Simulation summary

* Fe2MnSi (Fm-3m, No. 225): DFT-r2SCAN volume 11 Å³ per atom [measured: volume 10.92 Å³/atom (diffraction)]
* HfRhAu2 (P4/mmm): BEEF-vdW volume 18 Å³ per atom
* CaZn2 (Imma): DFT-r2SCAN volume 21 Å³ per atom
* AsOF (P21, No. 4): DFT (LDA) (remark: doubtful: it relaxed to a cell whose proportions differ from the given one's by over 8%) volume 14 Å³ per atom
* Y2(CN2)NBr (Cmmm, No. 65): r2SCAN+rVV10 volume 16 Å³ per atom
* Hf3ZrN2 (Pm): DFT-r2SCAN volume 16 Å³ per atom
* Na4BeF6 (Cc, No. 9): DFT-r2SCAN volume 14 Å³ per atom
* C14H26NiO6 (P-1, No. 2): r2SCAN+rVV10 volume 8 Å³ per atom [measured: volume 8.66 Å³/atom (293 K, diffraction)]
* Sc2Ru4GaSn (P4/mmm, No. 123): DFT-r2SCAN volume 16 Å³ per atom
* α-germanium monoselenide (Pnma, No. 62): r2SCAN+rVV10 volume 24 Å³ per atom [measured: volume 22.91 Å³/atom (diffraction)]
* boron nitride (P-6m2, No. 187), at 1.5 GPa: r2SCAN+rVV10 volume 8 Å³ per atom [measured: BN (F-43m) at ambient pressure: volume 5.91 Å³/atom (diffraction)]
* Sr2MnNpO6 (P21/c, No. 14): r2SCAN+U volume 14 Å³ per atom
* CaTiPb2O6 (F-43m): SevenNet-0 (machine-learned potential) volume 14 Å³ per atom
* oxygen (P41212, No. 92), at 6 GPa: DFT (LDA) (remark: doubtful: it relaxed to a cell whose proportions differ from the given one's by over 8%) volume 10 Å³ per atom
* Au2PbP2 (Cmcm, No. 63): DFT-r2SCAN volume 21 Å³ per atom [measured: volume 20.64 Å³/atom (diffraction)]
* Sr2CuPAs (Cmc21, No. 36): DFT-PBEsol volume 26 Å³ per atom
* TiWS2Se2 (P-3m1, No. 164): vdW-DF-cx volume 19 Å³ per atom
* MnSb2O6Se (C2/c): r2SCAN+U volume 15 Å³ per atom
* BaScSb (P4/nmm, No. 129): r2SCAN+rVV10 volume 33 Å³ per atom
* Sr7LaTi2V6O24 (R-3m): DFT-r2SCAN volume 12 Å³ per atom
* vanadium(IV) sulfide (R-3m, No. 166): r2SCAN+D3(BJ) volume 18 Å³ per atom
* CsBaAs (Pnma, No. 62): r2SCAN+rVV10 volume 40 Å³ per atom
* LAH (P21212, No. 18): DFT-r2SCAN volume 8 Å³ per atom [measured: LiAlH4 (P21/c): volume 11.47 Å³/atom (diffraction)]
* NaLi2MnO4 (Pmn21, No. 31): r2SCAN+U volume 11 Å³ per atom
* SrMgBi4O8 (Cm, No. 8): r2SCAN+D3(BJ) volume 17 Å³ per atom
* Ba2MnS3F2 (Pnma, No. 62): DFT-r2SCAN volume 23 Å³ per atom
* Mn4Zn5 (I4/mmm, No. 139): DFT-r2SCAN volume 14 Å³ per atom
* Mg3CdZr4Zn4 (I4mm, No. 107): DFT-r2SCAN volume 19 Å³ per atom
* Ba2SrSbN (P4/mmm, No. 123): r2SCAN+rVV10 volume 31 Å³ per atom
* Ag2CdGeTe3Se (Cm, No. 8): DFT-HSE06 volume 31 Å³ per atom
* CaHgF4 (P4/mmm, No. 123): DFT-r2SCAN volume 14 Å³ per atom
* C6H14Fe2N4O4Se2 (P-1, No. 2): r2SCAN+D3(BJ) volume 11 Å³ per atom